According to SevenNet-0 (machine-learned potential), CoCuInSb (P2/m, #10) (remark: without LO-TO splitting) has a highest zone-center phonon frequency of 224 cm⁻¹.
At the DFT (r2SCAN) level, Mg4Nb2WO12 (R-3) (remark: without LO-TO splitting) shows a highest zone-center phonon frequency of 868 cm⁻¹.
According to SevenNet-0 (machine-learned potential), Mg2ZnBN3 (P63/mmc, #194) (remark: without LO-TO splitting) has a highest zone-center phonon frequency of 1842 cm⁻¹.
According to PET-OMat-S (machine-learned potential), Zr8FeCoZn2 (I4/mmm, #139) (remark: without LO-TO splitting) has a highest zone-center phonon frequency of 213 cm⁻¹.
According to DFT (PBEsol), Pt6AuBi (Fm-3m, #225) (remark: without LO-TO splitting) has a highest zone-center phonon frequency of 171 cm⁻¹.
At the DFT (PBEsol) level, CdBiS2Br (C2/m, #12) (remark: without LO-TO splitting) shows a highest zone-center phonon frequency of 303 cm⁻¹.
At the DFT-LDA level, MgAgNiAl (F-43m, #216) (remark: without LO-TO splitting) shows a highest zone-center phonon frequency of 305 cm⁻¹.
According to DFT (PBEsol), Fe6Mn5Ni (Immm, #71) (remark: doubtful; without LO-TO splitting) has a highest zone-center phonon frequency of 271 cm⁻¹.
At the r2SCAN+D3(BJ) level, Mg2SiO4 (Fd-3m, #227) (-3.6% isotropic strain within the (001) plane) (remark: without LO-TO splitting) shows a highest zone-center phonon frequency of 896 cm⁻¹. As measured, unstrained Mg2SiO4 (spinel, Fd-3m) has a highest zone-centre phonon of 837 cm⁻¹ (powder, micro-Raman).
According to DFT (PBEsol), CsBr2 (C2/m, #12) (remark: without LO-TO splitting) has a highest zone-center phonon frequency of 222 cm⁻¹.
At the r2SCAN+U+rVV10 level, VN2F4 (P2/m) (remark: has imaginary modes; without LO-TO splitting) shows a highest zone-center phonon frequency of 2414 cm⁻¹.
At the r2SCAN+rVV10 level, C12H16MgO8 (P21/c, #14) (remark: without LO-TO splitting) shows a highest zone-center phonon frequency of 3363 cm⁻¹.